First-principles data

Al2 Cu4 Sc1 V1 (space group No. 123); r²SCAN; average spin moment m$_{s}$ per V site including the moments it induces: 1.8 μB
Ag1 Co1 O4 Pa1 (space group No. 74); r2SCAN+U; paramagnetic Curie–Weiss temperature: -17 K
Ni8 Pd1 Pt6 (space group No. 12); r²SCAN; net spin moment: 0.63 Bohr magnetons per atom
Ni3 Pt1 (space group No. 62); r²SCAN (remark: metallic, and in good metals electrons carry most of the heat); ratio of bulk to shear moduli (K/G): 2.36; longitudinal acoustic velocity: 5.07 km s⁻¹; transverse acoustic velocity: 2.64 km s⁻¹; mean sound speed: 2.95 km s⁻¹; Debye characteristic temperature: 384 K; minimum lattice contribution to the thermal conductivity: 1.1 W m-1 K-1
Ag2ZnGeSe4 (space group I-4); r²SCAN; shear modulus G: 16 GPa; E: 43 GPa
Au2SnAs (space group R-3m); r²SCAN; NN Au–As separation: 2.69 Å; NN Au–Sn separation: 2.84 Å
C20H20N10NiO2S4 (space group P-1); r2SCAN+rVV10 shifted to the HSE06 gap; real part of the refractive index at 589 nm with the electric field 28° off the a axis: 1.61; refractive index (589 nm, 36° from c): 2.15; refractive index (589 nm, 60° from c): 2.20
Cs4 Mg1 O8 Po1 Rb2 V2 (space group No. 164); r²SCAN; average volume per atom: 26.8 Å3/atom
Mn2Co4Sn2C (space group I4/mmm); r²SCAN; plasma frequency: 2.57 eV; root-mean-square Fermi velocity: 2.42 ×10⁵ m/s; ρ$_{0}$ × λ: 20.7 ×10⁻¹⁶ Ω m²; minimum plasma frequency: 2.20 eV; plasma frequency along the direction where it is highest: 2.74 eV; ρ × λ (best axis): 19.3 ×10⁻¹⁶ Ω m²
Bi2 Hf3 Mn1 Zr3 (space group No. 189); r²SCAN; NN Zr–Mn separation: 2.66 Å; NN Hf–Mn separation: 3.04 Å; NN Zr–Bi separation: 3.05 Å
Ba2 Ga1 S5 Ti1 (space group No. 36); HSE06; highest Ti on-site moment magnitude within atom-centered spheres: 0.80 μB
a-As$_{45}$Te$_{29}$Se$_{26}$; r2SCAN+rVV10 (remark: a learned potential made the glass); density: 4.97 g/cm³
Ge1 Pb3 Te4 (space group No. 123); HSE06; calculated band-gap energy: 0.91 eV
AgSO4·H2O (space group P-1); r2SCAN and HSE06; high-frequency dielectric constant ε$_{∞}$: 3.49; ionic dielectric constant ε$_{ion}$: 3.64; refractive index n: 1.87; linear birefringence: 0.315; optical reflectivity at photon energies below E$_{g}$: 0.092; α$_{e}$: 10.9 Å³ per formula unit
Bi3 S6 Sb1 (space group No. 11); DD-RSH-CAM with spin-orbit coupling; calculated smallest vertical gap relative to the band gap E$_{g}$, both from DD-RSH-CAM: 0.23 eV
P1 Ru1 S1 (space group No. 14), vacant Ru site (VRu); r2SCAN with HSE06 band edges (remark: further charges may be stable); zero-phonon line for hole capture in charge state 0: 0.67 eV; Franck–Condon shift for hole capture at charge 0: 0.12 eV; mean phonon energy of the q → q + 1 hole-capture transition with q = 0: 34 meV; Huang–Rhys factor (lower bound) for hole capture in the 0 charge state: 3.5; classical barrier for nonradiative hole capture in charge state 0: 0.66 eV; luminescence peak if a centre of charge 0 captures a hole radiatively: 0.56 eV
Cu1 Mn1 Rb1 Te2 (space group No. 119); PBEsol+DMFT; largest long-lived d-shell local moment in the paramagnetic state: 4.747 μB; largest instantaneous d-shell magnetic moment: 4.775 μB
Mg5 S4 Se1 (space group No. 139); r²SCAN; mean Bader atomic volume of magnesium: 5.7 Å^3; mean Bader atomic volume of selenium: 32.5 Å^3; mean Bader atomic volume of sulfur: 30.2 Å^3
monoclinic NiCo2Se4 (space group C2/m); r²SCAN; NN Co–Se separation: 2.34 Å; NN Ni–Se separation: 2.47 Å
LiZnP (lithium zinc phosphide) (space group No. 36); r²SCAN; average volume per atom: 15.0 Å3/atom [lab value: LiZnP (F-43m): volume = 16.08 Å³/atom (diffraction)]
Ge4 Ir2 La3 (space group No. 12); r²SCAN; bare Drude plasma energy: 2.78 eV; minimum unscreened plasma energy over polarizations: 2.12 eV; energy of the lowest plasmon mode: 14.59 eV; solar absorptivity of the opaque material: 49 %; VLT (10 nm film): 29 %; hyperbolic bandwidth: 0.00 eV
C1 Co1 Sc2 Zn1 (space group No. 123); r²SCAN; mean ε2 over 800–2500 nm (interband only, no Drude term): 26
Nb3 Ta2 (space group No. 69); r²SCAN; density of states at the Fermi energy: 1.34 per eV per atom
B6 Mg4 O12 S1 (space group No. 217); r²SCAN (remark: without LO-TO splitting); highest-frequency Γ mode without LO–TO splitting: 1099 cm⁻¹